Simulation summary

Compound	Space group	System	Theory	Phonon-induced electrical resistivity parallel to the basal plane at 300 K [μΩ cm]	Phonon contribution to the c-axis resistivity at 300 K [μΩ cm]	EPC constant λ	Electronic MFP λe (T = 300 K) [nm]	lab value
rock-salt ScAs	Fm-3m	+2% biaxial strain in the (001) plane, other dimensions held	r²SCAN	22.90	20.34	0.104	28.00	unstrained ScAs (Fm-3m): resistivity = 219 μΩ cm (powder, 300 K, four-lead)